DFT results

| Compound | Symmetry | System | Method | Remark | Result | observed |
|---|---|---|---|---|---|---|
| Au2Pt7Y3 | R-3m | - | r²SCAN | - | L* (CIELAB colour) 82; redness (a*) -1; CIELAB b* (+ yellow, − blue) 0.00; CIELAB chroma C* 1 | - |
| Sn2AuTe | R3m | - | r2SCAN+rVV10 | - | number of 5d electrons per gold atom in filled states 9.6; occupied Au 5d band centre relative to EF -5.06 eV; number of 5s electrons per tin atom in filled states 1.8; occupied Sn 5s band centre relative to EF -6.81 eV; number of 5p electrons per tin atom in filled states 2.3; occupied Sn 5p band centre relative to EF -3.55 eV | - |
| AlIrMnTa | F-43m | at 300 K | r²SCAN | - | cutoff frequency for 50% of the phonon heat transport 87 cm^-1; cutoff frequency for 90% of the phonon heat transport 141 cm^-1 | - |
| InAgAu4 | C2/m | - | r2SCAN+SOC | - | DOS within ~0.2 eV of EF 0.303 states/eV per atom | - |
| Mo3Ti | Fm-3m | at 5 GPa | SevenNet-0 (machine-learned potential) | - | Hill shear modulus 32.76 GPa; isotropic Young's modulus in the Voigt–Reuss–Hill (VRH) scheme 94.08 GPa; stiffness matrix element C11 304.6 GPa; stiffness matrix element C12 214.7 GPa; stiffness matrix element C44 26.45 GPa; ν (Hill average) 0.436 | - |
| Au10CrTi | Pmma | 2 + 2 superlattice | r²SCAN | - | DOS within ~0.4 eV of EF 0.535 states/eV per atom; spin polarisation of the electronic states near the Fermi level 21.97 %; maximum atom-resolved spin moment 3.946 μB | - |
| TiCu2Rb2S4 | P42/mcm | Hf_Ti defect, 1 in 4 | r2SCAN+rVV10 | - | substitution energy 0.06 eV | - |
| MnKPO3F3 | P21/c | at 300 K | r2SCAN+U | - | median velocity of phonons carrying heat along the best-conducting direction 1.9 km s⁻¹; τ_median of heat carriers along the axis of largest κ 2.3 ps | - |
| Ni2Se3O8 | C2/c | - | r2SCAN+U | - | conduction-band density-of-states effective mass 4.5 m_0; electron effective density of states (Nc) at 300 K 2.4e+20 cm⁻³; energy separation to the next conduction band of the same spin 0.00 eV; mh* 10 m_0; density of states effective mass of holes 5.9 m_0; valence band effective density of states Nv at 300 K 3.6e+20 cm⁻³ | - |
| Zr5Ti7O24 | Pc | Eu on Zr's site, site 2a at 0.78 0.25 0.72 | r2SCAN with HSE06 band edges | further charges may be stable | (2+/+) charge transition level above the VBM 0.82 eV; (2+/+) charge transition level below the CBM 4.02 eV; (+/0) charge transition level above the VBM 0.83 eV; (+/0) charge transition level below the CBM 4.00 eV; (0/−) charge transition level above the VBM 0.92 eV; (0/−) charge transition level below the CBM 3.92 eV | - |
| FeB-type hafnium monosilicide | - | - | HSEsol | - | a 6.831 angstrom; lattice parameter b 3.752 angstrom; c lattice constant 5.197 angstrom | a = 6.889, b = 3.772, c = 5.223 Å (diffraction, on the paper's own axes) |
| SnK2SeTe | P21/m | - | r²SCAN | - | ε∞ (isotropic average) 5.926; long-wavelength refractive index n∞ averaged over polarisation directions 2.434 | - |
| ZrCu2SeS2 | C2/m | - | r²SCAN | - | second-order elastic constant C46 1.5 GPa | - |
| Rb2TiCl4Br2 | I4/mmm | +0.8% biaxial strain in the (001) plane | PBEsol | - | V/N 28.8 Å³/atom | - |
| B20 PtAl | P213 | -0.8% uniaxial strain along [001] | r²SCAN | - | V/N 14.5 Å³/atom | - |
| Al12Mo | Im-3 | at 300 K | r²SCAN | - | third-order force as a percentage of the second-order force for classical thermal displacements 18; Γ_4ph as a percentage of Γ_total for heat-carrying phonons 7; off-diagonal contribution to lattice thermal conductivity in percent 9 | - |